DFT results

According to HSE03, ZnTiGa₂ in P4/mmm (in the MgTiGa₂ lattice) has a lowest zone-centre optic mode frequency (negative when imaginary) of 128.2 cm^-1.
Measurements on unstrained SiO2 (P3121) find a thermal conductivity of 6.21 W/(m K) (single crystal, in the basal plane, 300 K, TPRC recommended value from compiled measurements). Measurements on unstrained SiO2 (quartz, P3121) find a thermal conductivity of 8.8 W/(m K) (soil mineral component). Measurements on unstrained SiO2 (α-quartz, P3121) find a thermal conductivity of 12 W/(m K) (along c, 273 K). According to r²SCAN, quartz (SiO₂) in P3₂21 (+1% (0001) biaxial strain) has a lowest zone-centre optic mode frequency (negative when imaginary) of 124.2 cm^-1, an isotropic average of the lattice thermal conductivity tensor at room temperature of 5.830 W m⁻¹ K⁻¹, an in-plane (⊥ c) lattice thermal conductivity at room temperature of 4.698 W m⁻¹ K⁻¹, a c-axis lattice thermal conductivity at room temperature of 8.095 W m⁻¹ K⁻¹ and a Tr(κL)/3 at room temperature with zero isotopic mass variance of 5.843 W m⁻¹ K⁻¹.
At the rVV10 level, GaBr₂I in P1̄ (under an applied pressure of 4 GPa) shows a lowest zone-centre optic mode frequency (negative when imaginary) of 41.04 cm^-1.
At the r²SCAN level, B₄CO₄ in I4̄ (under an applied pressure of 5 GPa) shows a lowest zone-centre optic mode frequency (negative when imaginary) of 496.3 cm^-1, an isotropic average of the lattice thermal conductivity tensor at room temperature of 160.1 W m⁻¹ K⁻¹, an in-plane (⊥ c) lattice thermal conductivity at room temperature of 161.9 W m⁻¹ K⁻¹, a c-axis lattice thermal conductivity at room temperature of 156.4 W m⁻¹ K⁻¹ and a Tr(κL)/3 at room temperature with zero isotopic mass variance of 170.8 W m⁻¹ K⁻¹.
According to HSE, Ag₇Sn in Fm3̄m (+1% (111) biaxial strain) has a lowest zone-centre optic mode frequency (negative when imaginary) of 60.34 cm^-1.
According to r²SCAN+D3(BJ), BiAlSb₂S₆ in R3m has a lowest zone-centre optic mode frequency (negative when imaginary) of 18.96 cm^-1.
According to GGA-PBEsol, SnGe5Se5Te in P3m1 (at 1 GPa) has a lowest zone-centre optic mode frequency (negative when imaginary) of 38.24 cm^-1.
At the GGA-PBEsol level, Cd₆S₂SeTe₃ in P3m1 shows a lowest zone-centre optic mode frequency (negative when imaginary) of 18.70 cm^-1, an isotropic average of the lattice thermal conductivity tensor at room temperature of 3.155 W m⁻¹ K⁻¹, an in-plane (⊥ c) lattice thermal conductivity at room temperature of 3.378 W m⁻¹ K⁻¹ and a Tr(κL)/3 at room temperature with zero isotopic mass variance of 3.192 W m⁻¹ K⁻¹.
According to GGA-PBEsol, HfRh2Zn in I4/mmm (on the lattice of TaRh2Zn) has a lowest zone-centre optic mode frequency (negative when imaginary) of 146.9 cm^-1.
At the HSE level, YCuSSe in Cmm2 shows a lowest zone-centre optic mode frequency (negative when imaginary) of 32.84 cm^-1.
According to PET-OMat-S (machine-learned potential), Cu2HfAs2 in P-3m1 has a lowest zone-centre optic mode frequency (negative when imaginary) of 82.94 cm^-1.
According to GGA-PBEsol, La2RuSe in P4/mmm has a lowest zone-centre optic mode frequency (negative when imaginary) of -110.1 cm^-1.
According to MACE-MPA-0 (machine-learned potential), Ba3Sr3As4P2 in P-62m has a lowest zone-centre optic mode frequency (negative when imaginary) of 71.08 cm^-1.
According to GGA-PBEsol, TiNbZn₄ in F4̄3m has a lowest zone-centre optic mode frequency (negative when imaginary) of 88.82 cm^-1.
According to DFT-LDA, B₂AsN in P4̄m2 has a lowest zone-centre optic mode frequency (negative when imaginary) of 312.3 cm^-1.
At the r²SCAN+D3(BJ) level, In₂Ga₂S₃Se in Cm (+2% (100) biaxial strain) shows a lowest zone-centre optic mode frequency (negative when imaginary) of 53.91 cm^-1.